DFT results

BaMoO4 (C2/m)
functional: r²SCAN shifted to the HSE06 gap
threshold energy for direct absorption of 1 per micrometer: 5.55 eV
calculated absorption threshold measured from the band-gap energy: 0.16 eV
threshold energy for direct absorption of 10 per micrometer: 5.99 eV
direct absorption coefficient at 589 nm: 0.00 per μm
limiting efficiency of a 0.5-micrometre-thick solar cell based on the direct absorption spectrum: 0.0 %

In2Al3NP4 (R3m)
functional: GW (G₀W₀@HSE06)
calculated min. direct gap: 0.730 eV

ScSCl (P-6m2)
functional: r²SCAN0
calculated min. direct gap: 3.436 eV

NiIr4 (R-3m)
functional: r2SCAN
mean Bader basin volume V_Bader of Ni: 10.3 Å^3
mean Bader basin volume V_Bader of Ir: 14.4 Å^3

RbMo3Te3 (P6_3/m), V_Rb^{×}, Rb-rich growth conditions
functional: r²SCAN+rVV10
formation energy: 2.2 eV

RuRh2 (I4/mmm)
functional: r2SCAN
V/N: 14 Å³ per atom

ordered Ga0.25Al0.75N (Cm)
functional: r2SCAN
2p-projected electron count per N site in the occupied bands: 4.5
N 2p-band center vs. VBM (occupied states): -2.43 eV

SnGe2C5 (R3m)
functional: GFN1-xTB (tight binding)
remark: without LO-TO splitting
highest-frequency Γ mode without LO–TO splitting: 1081 1/cm

calcium hexafluoroplumbate(IV) (Fm-3m)
functional: r2SCAN
remark: has imaginary modes; without LO-TO splitting
highest-frequency Γ mode without LO–TO splitting: 580 1/cm

C16H26NiO2S4 (P-1)
functional: HSE06
calculated energy band gap: 3.4 eV

Sm3InS6 (Pnnm)
functional: r2SCAN
remark: 4f levels left out
calculated energy band gap: 1.3 eV

marcasite ferrous disulfide (010) (Pnnm), terminated by S over Fe, from the bulk band edges
functional: r2SCAN
conduction band minimum below the vacuum level: 3.8 eV

Pa2Sn2Se7 (Imm2), 119Sn Mössbauer spectrum
functional: r²SCAN+rVV10
mean IS (vs. CaSnO3 or SnO2): 3.52 mm/s

Y2RhSi3 (P63/mmc), (10-10) surface, ending in half a plane of Y over Y
functional: r2SCAN
Y surface-atom displacement along the outward normal, referenced to the slab center: -0.25 Å

Fm-3m NiSi2(110) on Pm-3m Ca3BiN(110)
functional: r²SCAN+rVV10
remark: this method failed a lab check: work of separation
separation work: 1.07 J/m²

Hg3Zn5FeSe9 (P31m), middle dopant–dopant configuration
functional: MS-PBEl
total magnetization of the cell: 8.011 μ_B
largest on-site spin moment: 3.416 μ_B

Ruddlesden-Popper dibarium stannate (I4/mmm)
functional: r2SCAN
bulk modulus B: 110 GPa

Zn2In2S5 (R3m)
functional: r²SCAN + spin-orbit coupling
remark: The undoped crystal's own electrons and holes change the coefficient by 10 μV/K or more up to 10¹⁹ per cm³ at 600 K and up to 10¹⁹ at 900 K, and the second set's often at heavier doping and lower temperature too. Those values, of which some even have their sign reversed, hang on the gap, and on giving electrons and holes the same relaxation time. r2SCAN usually makes a gap too narrow. HSE06 gives these bands a gap of 0.85 eV
Seebeck coefficient at zero doping and 300 K with 1/τ(E) ∝ DOS(E): -604 μV/K
Seebeck coefficient at zero doping and 600 K with 1/τ(E) ∝ DOS(E): -307 μV/K
Seebeck coefficient at zero doping and 900 K with 1/τ(E) ∝ DOS(E): -210 μV/K

Cu3Au-type PdCu3
functional: AM05
electronic density of states near the Fermi level (within about 0.4 eV): 0.401 states/eV per atom

La8CoIr2 (C2/m)
functional: r2SCAN
bulk modulus B: 40 GPa

K3LiIr2O9 (P6_3/mmc)
functional: r2SCAN
DOS at the Fermi level (SOC included): 0.44 per eV per atom
atomization energy per atom with SOC: 4.09 eV per atom

Na(NO3)2(O2) (P-1)
functional: HSE06
calculated energy band gap: 0.8 eV

CrRh2 (P6_3/mmc)
functional: r²SCAN + spin-orbit coupling
MAE/V: 1.21 MJ/m³
magneto-crystalline anisotropy energy E_MCA: 0.30 meV per magnetic atom

NaCdF4 (P21/c)
functional: r²SCAN shifted to the HSE06 gap
RI (long-wavelength limit): 2.16
clamped-ion dielectric permittivity ε(∞): 4.68
n(589 nm): 2.15
birefringence Δn at long wavelengths: 0.236
birefringence at 589 nm: 1.886
threshold energy for direct absorption of 1 per micrometer: 1.54 eV

LN-type zinc metatitanate, H_i
functional: r²SCAN with HSE06 band edges
free-to-bound emission linewidth at 300 K (hole capture in charge state 0): 0.60 eV

ordered VSe1.5S0.5 (Pm)
functional: r²SCAN+rVV10
density ρ: 5.22 g/cm3

bismuth vanadium tetraoxide (Cmcm)
functional: r2SCAN
size of the V NMR quadrupolar coupling C_Q: 1.55 MHz
highest NQR transition frequency for V: 0.331 MHz
experiment: BiVO4 (C2/c): quadrupole coupling = 4.97 MHz (for V, for ⁵¹V, by solid-state nuclear magnetic resonance, on a polycrystal)

Rb2MgZnCl6 (R-3m)
functional: r²SCAN+rVV10
main component V_zz of the EFG tensor at Zn: -0.086 ×10²¹ V/m²
η of the EFG at Zn: 0.00
size of the Zn NMR quadrupolar coupling C_Q: 0.254 MHz
highest NQR transition frequency for Zn: 0.076 MHz

YSbS3 (010) (P2_1/m), 8.1-Å-thick slab
functional: HSE06
calculated energy band gap: 2.3 eV

Al3PAsSb (P3m1)
functional: r²SCAN+SOC
E_f: -0.5 eV per atom

LiCo2O4 (P2/m)
functional: r²SCAN+U
conduction-band effective mass: 4.20 m_0

Ag2BiCuSe4 (102) (I-42m)
functional: r²SCAN+rVV10
WF: 5.5 eV